Values from experiment

formula	unit cell volume (experimental) [Å³]
ZnSiPbO4 (Pna21, Z = 8, diffraction)	791
ScPO4 (pretulite, I41/amd, Z = 4)	252